First-principles data

Calculations on Ca10CO27P6 (space group No. 1) with an estimate of Ce³⁺'s light (r²SCAN+U ΔSCF and a learned potential's force constants) yield a predicted Stokes shift ΔS of the Ce³⁺ activator of 0.41 eV and an estimated FWHM of each of the two Ce³⁺ emission bands at 300 K of 254 meV. Calculations on GdCsSiS4 (space group No. 19) with an estimate of Ce³⁺'s light (PBEsol ΔSCF and a learned potential's force constants) yield a predicted Stokes shift ΔS of the Ce³⁺ activator of 0.29 eV and an estimated FWHM of each of the two Ce³⁺ emission bands at 300 K of 213 meV.